r²SCAN run on antimony in Fm-3m, #225 finished: crystallographic density Dx = 7.444 g cm⁻³, average nearest-neighbour interatomic distance = 3.374 Å, lattice parameter a = 4.772 Å, mean bond length between the Sb site and its 12 nearest neighbours = 3.374 Å [measured: a = 4.61 Å (diffraction); Sb (α, R-3m): density 6684 kg/m³, or 6.684 g/cm³ (293 K)]
PBEsol run on hafnium titanate in P-421m, #113, -0.5% biaxial strain in the (001) plane (remark: doubtful) finished: average electron effective mass = 4.18 m_0
r²SCAN with HSE06 band edges run on Ba2ZnMoO6 in Fm-3m, #225, Mo_Zn finished: PL FWHM (300 K, hole capture, initial charge +1) = 0.56 eV
r²SCAN run on CaMgPt in P-62m, #189 finished: G = 32.7 GPa, tensile modulus = 84.5 GPa, Poisson coefficient = 0.29, crystallographic density Dx = 6.66 g cm⁻³, B = 68.2 GPa, universal anisotropic index = 0.23
HSE06 + spin-orbit coupling run on Ba2NBr in R-3m, holes finished: maximum power factor divided by relaxation time at 300 K = 19 ×10¹⁰ W/(m K² s), maximum power factor divided by relaxation time at 600 K = 30 ×10¹⁰ W/(m K² s), maximum power factor divided by relaxation time at 900 K = 36 ×10¹⁰ W/(m K² s)
r²SCAN+rVV10 run on melt-quenched amorphous (SnO2)0.78(SiO2)0.22 (remark: a learned potential made the glass) finished: optical dielectric constant = 3.73, static dielectric constant (electronic + ionic) = 11.9
r²SCAN + spin-orbit coupling run on TaMnFeGe in F-43m, #216, mobile electrons (remark: The undoped crystal's own electrons and holes change the coefficient by 10 μV/K or more up to 10¹⁹ per cm³ at 600 K and up to 10²⁰ at 900 K, and the second set's often at heavier doping and lower temperature too. Those values, of which some even have their sign reversed, hang on the gap, and on giving electrons and holes the same relaxation time. HSE06 gives these bands a gap of 1.21 eV) finished: Seebeck coefficient at 600 K and a carrier concentration of 1e+18 cm⁻³ = -145 uV/K, Seebeck coefficient at 600 K and a carrier concentration of 1e+19 cm⁻³ = -520 uV/K, Seebeck coefficient at 600 K and a carrier concentration of 1e+20 cm⁻³ = -353 uV/K, Seebeck coefficient at 600 K and a carrier concentration of 1e+21 cm⁻³ = -215 uV/K
r²SCAN run on ZnInGaO4 in R3m finished: formation energy per atom = -1.9 eV/atom
r²SCAN+rVV10 run on C22H12N4 in P-1 finished: occupation n_2p per C atom = 2.7, mean energy of the filled carbon 2p states measured from the valence band edge = -5.11 eV, occupation n_1s per H atom = 0.7, mean energy of the filled hydrogen 1s states measured from the valence band edge = -5.88 eV, occupation n_2p per N atom = 3.5, mean energy of the filled nitrogen 2p states measured from the valence band edge = -3.96 eV
r²SCAN+U run on MnAlTeO6 in C2/c, #15 finished: occupation n_5p per Te atom = 1.2, mean energy of the filled tellurium 5p states measured from the valence band edge = -5.93 eV, occupation n_2p per O atom = 5.1, mean energy of the filled oxygen 2p states measured from the valence band edge = -3.18 eV
r²SCAN+rVV10 run on Sr3Sn5S12 in Ia-3d, #230 finished: computed VBM–CBM gap = 0.0 eV
r²SCAN+rVV10 with HSE06 band edges run on LaBi3Se6 in P21/m, #11, Fe_La finished: zero-phonon transition energy for electron capture by the q = 0 defect = 1.16 eV, Franck–Condon relaxation energy on electron trapping by the 0 charge state = 0.26 eV, avg. phonon energy (e⁻ capture at q = 0) = 18 meV, Huang–Rhys factor (lower bound) for electron capture in the 0 charge state = 14.6, classical energy barrier to non-radiative electron capture by the defect in charge state 0 = 0.80 eV, PL peak position for radiative electron capture by the 0 charge state = 0.90 eV